Simulation summary

1. orthorhombic Sn3CdCs2Se8 (space group P212121): vdW-DF2 cell parameter a 8.259 Å, lattice parameter b 13.269 Å, c 19.366 Å; vs experiment: a = 7.934, b = 12.734, c = 18.539 Å (293 K, diffraction, on the paper's own axes)
2. monoclinic Cs2Te5 (space group C2/m): DFT-r2SCAN cell parameter a 12.30 Å, lattice parameter b 9.591 Å, c 5.850 Å, density ρ 4.904 g cm⁻³, nearest-neighbor distance averaged over all atoms 3.142 Å, β angle of the conventional unit cell 117.5 deg
3. ZrTi2O (space group Cmmm): DFT-r2SCAN cell parameter a 4.665 Å, lattice parameter b 8.399 Å, c 3.023 Å, density ρ 5.692 g cm⁻³, nearest-neighbor distance averaged over all atoms 2.145 Å
4. hexagonal LiYO2 (space group P63/mmc): DFT-HSE06 cell parameter a 3.464 Å, c 11.48 Å, density ρ 3.558 g cm⁻³, nearest-neighbor distance averaged over all atoms 1.898 Å; vs experiment: LiYO2 (phase not stated): density = 4.12 g/cm³
5. 2H-Si0.5Ge0.5, at 2 GPa: DFT-HSE06 cell parameter a 3.881 Å, c 6.408 Å, density ρ 4.002 g cm⁻³, nearest-neighbor distance averaged over all atoms 2.381 Å, shortest Ge–X distance (X in the first shell) 2.381 Å, distance from germanium to the furthest atom in its first coordination sphere 2.397 Å
6. trigonal GaIn5P5As (space group P3m1): DFT-r2SCAN cell parameter a 4.147 Å, c 20.36 Å, density ρ 4.783 g cm⁻³, nearest-neighbor distance averaged over all atoms 2.515 Å, shortest As–X distance (X in the first shell) 2.589 Å, distance from arsenic to the furthest atom in its first coordination sphere 2.629 Å
7. Hf3ZrSeTe7, sheet: DFT-r2SCAN cell parameter a 3.986 Å, lattice parameter b 13.81 Å, thickness between the outermost atoms 3.603 Å
8. monoclinic CH5NS2 (space group Pc), at 4 GPa: HSE06+D3 cell parameter a 3.777 Å, lattice parameter b 5.183 Å, c 9.956 Å, density ρ 1.622 g cm⁻³, nearest-neighbor distance averaged over all atoms 1.184 Å